We ran PET-OMat-S+D3(BJ) (machine-learned potential) on BeZn₂S₃ [P3m1] and found that its elastic modulus C44 is 33.12 GPa, its Poisson's ratio (Voigt–Reuss–Hill average) is 0.295, its longitudinal wave velocity of the polycrystalline aggregate is 5.992 km s⁻¹, its aggregate shear-wave velocity VS is 3.231 km s⁻¹ and its elastic Debye temperature θD is 412.9 K. When ordered Ga₀.₅Al₀.₅As [P4̄m2] (fixed GaAlP₂ cell) is calculated with PET-OMat-S (machine-learned potential), the elastic modulus C44 is 51.91 GPa, the Poisson's ratio (Voigt–Reuss–Hill average) is 0.341, the longitudinal wave velocity of the polycrystalline aggregate is 5.681 km s⁻¹, the aggregate shear-wave velocity VS is 2.789 km s⁻¹ and the elastic Debye temperature θD is 338.7 K. We ran GGA-PBEsol on hexagonal InN and found that its elastic modulus C44 is 48.16 GPa, its Poisson's ratio (Voigt–Reuss–Hill average) is 0.324, its hardness (Vickers, empirical estimate) is 8.178 GPa, its longitudinal wave velocity of the polycrystalline aggregate is 5.477 km s⁻¹, its aggregate shear-wave velocity VS is 2.792 km s⁻¹ and its elastic Debye temperature θD is 374.4 K. Measurements on it find a nanoindentation hardness of 8.8 GPa (295 K, nanoindentation on the basal faces) and a Debye temperature of 660 K (calorimetric, fit over narrow temperature range, heat capacity Debye fit). Measurements on InN (P63mc) find a C44 of 55 GPa (film, grazing-incidence inelastic x-ray scattering). When CoAuPb₄ [I422] is calculated with MACE-MPA-0 (machine-learned potential), the elastic modulus C44 is 10.01 GPa. We ran LDA on YCdPb [F4̄3m] and found that its elastic modulus C44 is 9.35 GPa, its Poisson's ratio (Voigt–Reuss–Hill average) is 0.427, its longitudinal wave velocity of the polycrystalline aggregate is 2.866 km s⁻¹, its aggregate shear-wave velocity VS is 1.024 km s⁻¹ and its elastic Debye temperature θD is 116.1 K. When Heusler YCu₂In is calculated with GGA-PBEsol, the elastic modulus C44 is 50.48 GPa, the Poisson's ratio (Voigt–Reuss–Hill average) is 0.308, the longitudinal wave velocity of the polycrystalline aggregate is 4.434 km s⁻¹, the aggregate shear-wave velocity VS is 2.336 km s⁻¹ and the elastic Debye temperature θD is 299.6 K. We ran GGA-PBEsol on bcc Tl and found that its elastic modulus C44 is 13.14 GPa, its Poisson's ratio (Voigt–Reuss–Hill average) is 0.402, its longitudinal wave velocity of the polycrystalline aggregate is 1.980 km s⁻¹, its aggregate shear-wave velocity VS is 0.800 km s⁻¹ and its elastic Debye temperature θD is 88.26 K. When Tl (Im-3m) is measured, the C44 is 12 GPa (at 523 K, by inelastic neutron scattering). When Tl (P63/mmc) is measured, the longitudinal speed of sound is 1630 m/s, or 1.63 km/s (293 K), the transverse speed of sound is 480 m/s and the Debye temperature is 94 K (295 K). When Tl (hexagonal) is measured, the Poisson's ratio is 0.45 (polycrystal, derived from measured elastic moduli). We ran GFN1-xTB (tight binding) on Al4P3As [P-4m2] and found that its elastic modulus C44 is 45.74 GPa, its Poisson's ratio (Voigt–Reuss–Hill average) is 0.284, its hardness (Vickers, empirical estimate) is 5.311 GPa, its longitudinal wave velocity of the polycrystalline aggregate is 6.610 km s⁻¹, its aggregate shear-wave velocity VS is 3.630 km s⁻¹ and its elastic Debye temperature θD is 433.6 K. When SrMg₂Si₂ [P3̄m1] is calculated with PET-OMAD-S (machine-learned potential), the elastic modulus C44 is 22.56 GPa, the Poisson's ratio (Voigt–Reuss–Hill average) is 0.355, the longitudinal wave velocity of the polycrystalline aggregate is 4.720 km s⁻¹, the aggregate shear-wave velocity VS is 2.237 km s⁻¹ and the elastic Debye temperature θD is 254.7 K. When NaCl-type MgSe is calculated with GGA-PBEsol, the elastic modulus C44 is 43.14 GPa, the Poisson's ratio (Voigt–Reuss–Hill average) is 0.223, the longitudinal wave velocity of the polycrystalline aggregate is 5.427 km s⁻¹, the aggregate shear-wave velocity VS is 3.241 km s⁻¹ and the elastic Debye temperature θD is 392.0 K. We ran PET-OMAD-S (machine-learned potential) on NaYS₂ [R3̄m] and found that its elastic modulus C44 is 28.85 GPa, its Poisson's ratio (Voigt–Reuss–Hill average) is 0.224, its longitudinal wave velocity of the polycrystalline aggregate is 5.220 km s⁻¹, its aggregate shear-wave velocity VS is 3.114 km s⁻¹ and its elastic Debye temperature θD is 365.7 K. When HfZr₂N₃ [P3̄m1] is calculated with PET-OMat-S (machine-learned potential), the elastic modulus C44 is 162.0 GPa, the Poisson's ratio (Voigt–Reuss–Hill average) is 0.268, the longitudinal wave velocity of the polycrystalline aggregate is 6.685 km s⁻¹, the aggregate shear-wave velocity VS is 3.762 km s⁻¹ and the elastic Debye temperature θD is 544.6 K.